Li₂HgGeS₂Se₂ in Fmm2, orthorhombic, biaxial ε_∥ = -2%, (001) plane | CHGNet 0.3.0 (machine-learned potential) | volume: 24.0 Å3/atom
NaSnAs in P3m1, trigonal | r2SCAN meta-GGA | volume: 27.5 Å3/atom
GaF3 in P6322 | r2SCAN+rVV10 | volume: 10.7 Å3/atom [observed: GaF3 (R-3c): volume 11.77 Å³/atom (293 K, diffraction)]
Cd2HgS2Se in P1 | r2SCAN meta-GGA | volume: 23.6 Å3/atom